Computed values

r2SCAN run on cubic HPu3Sn (space group Pm-3m) finished: unscreened plasma energy of free electrons = 1.88 eV, lowest plasmon = 12.35 eV, sunlight absorbed by an opaque piece = 49 %, daylight through a 10 nm film = 25 %, mean interband ε2 from 800 to 2500 nm = 22
LDA run on rhombohedral At2Cd (space group R-3m) (remark: doubtful) finished: hole mass (harmonic mean over directions) = 0.748 m_e
r2SCAN run on LiSn (space group P2/m), 119Sn Mössbauer spectrum finished: mean isomer shift against CaSnO3 or SnO2 = 2.31 mm/s
r²SCAN+D4 run on calcite-type CCoO3 finished: calculated least direct gap = 1.74 eV
HSE06 run on orthorhombic Cu2KNbS4 (space group Ama2) finished: calculated least direct gap = 2.76 eV
r2SCAN run on amorphous In0.4O0.6, F_O, mean across sites, Fermi energy at the valence band edge, with molecular F2 and molecular O2 as reference states (remark: the same calculation in HSE06 failed its lab check; a learned potential made the glass) finished: formation energy (charge +1) = -2.65 eV
r2SCAN run on Nb7P4 (space group C2/m) finished: volume = 15.8 Å³ per atom [experiment: volume = 15.65 Å³/atom (diffraction)]
r²SCAN+rVV10 run on BaZrO(TeO3)2 (space group Ama2) finished: volume = 15.4 Å³ per atom
HSE06 run on tetragonal BiBrSr4Te2 (space group I4/mmm), (100) surface plane, 13.2 Å thin film finished: calculated smallest direct gap = 1.756 eV
r²SCAN+D3 run on chalcopyrite MgP2Si finished: calculated least direct gap = 1.57 eV [experiment: band gap = 2.34 eV (chalcopyrite, UV-vis-NIR transmittance)]
r2SCAN run on tetragonal S4Zr5 (space group I4/m) finished: density of states within about 0.2 eV of the Fermi level = 0.695 states/eV per atom
r2SCAN run on tetragonal As2Cu4Sc (space group P4_2/mnm) finished: lattice constant a = 7.270 Å, lattice constant c = 3.850 Å, density = 7.328 g/cm³, mean distance to the nearest neighbour = 2.451 Å
r2SCAN run on trigonal Ba7MoNb4O20 (space group P3m1) finished: electron mass (in the ab plane) = 16 m_e
r2SCAN run on trigonal Au2GaYZn2 (space group P-3m1) finished: reflectance (450 nm) = 63 %, reflectance (550 nm) = 72 %, reflectance (633 nm) = 69 %, reflectance (650 nm) = 69 %
r²SCAN+rVV10 run on monoclinic CeNa2SrTe4 (space group P2/m) finished: distance to the next valence band = 0.00 eV
r2SCAN run on orthorhombic Mo6Nb5Ta (space group Immm) finished: resistivity times mean free path along worst axis = 8.06 ×10⁻¹⁶ Ω m²
r²SCAN+rVV10 and r²SCAN run on rhombohedral SbSe3Si (space group R-3) finished: strongest Raman line = 149 cm-1, strongest Raman line percent of area = 42, strongest Raman line efficiency = 11000 ×10⁻⁹ per cm per sr, total Raman efficiency = 26000 ×10⁻⁹ per cm per sr, mean electronic permittivity = 11.09
HSE06 run on orthorhombic Ce2CoS5Ti (space group Cmc2_1) finished: calculated band gap = 0.69 eV
r2SCAN run on TiNiRhSn (space group F-43m) finished: states at the Fermi level = 0.86 per eV per atom
r2SCAN run on tetragonal Ag3AuCa2Ga4 (space group P-4m2) finished: states at the Fermi level per eV per atom of its element (Ca 3d) = 0.42, states at the Fermi level per eV per atom of its element (Ag 4d) = 0.068, states at the Fermi level per eV per atom of its element (Au 5d) = 0.12, states at the Fermi level per eV per atom of its element (Ga 4s) = 0.051, states at the Fermi level per eV per atom of its element (Ga 4p) = 0.56
PET-MAD-S 1.6 (machine-learned potential) run on monoclinic FK2N2 (space group C2/m) finished: volume = 18.2 Å³ per atom
r²SCAN+rVV10 run on trigonal Au3Bi5Sb (space group P31m) finished: reflectance (450 nm) = 83 %, reflectance (550 nm) = 83 %, reflectance (633 nm) = 80 %, reflectance (650 nm) = 81 %
r2SCAN run on tetragonal NTa (space group I4_1md), 300 K finished: frequency below which heat is carried in 100 nm grains (50%) = 174 cm-1, frequency below which heat is carried in 100 nm grains (90%) = 229 cm-1
r2SCAN run on orthorhombic In4NiYb (space group Cmcm) finished: nearest neighbours (Ni–In) = 2.56 Å, nearest neighbours (In–In) = 2.94 Å, nearest neighbours (Yb–In) = 3.24 Å